Simulation summary

formula; symmetry; case; method; volume per atom [Å³ per atom]; measured
TaIr3; P63/mmc; -; DFT-PBEsol; 14.6; TaIr3 (Pm-3m): volume = 14.70 Å³/atom (diffraction)
Cu0.492Al0.508; Fm-3m; random alloy; DFT-r2SCAN; 13.3; -
y-yttrium disilicate; -; -; DFT-PBEsol; 12.7; volume = 12.79 Å³/atom (diffraction)
scandium dioxide (ScO2); P-1, no. 2; +2% uniaxial strain along [001]; MACE-MPA-0 (machine-learned potential); 11.5; -